r2SCAN+rVV10 run on La2NiO6Tc in #194 finished: net magnetization = 0.00 μ_B/atom
r2SCAN+rVV10 run on BaFeLiSe3 in #12 finished: net magnetization = 0.00 μ_B/atom
r2SCAN run on CaCsO4Ta in #129 finished: net magnetization = 0.00 μ_B/atom
r2SCAN+rVV10 run on iron dichloride in #157 finished: net magnetization = 0.00 μ_B/atom [observed: FeCl2 (R-3m): saturation moment per atom = 1.467 μB (single crystal, in a saturating field, 4.2 K, saturation magnetisation above the metamagnetic transition)]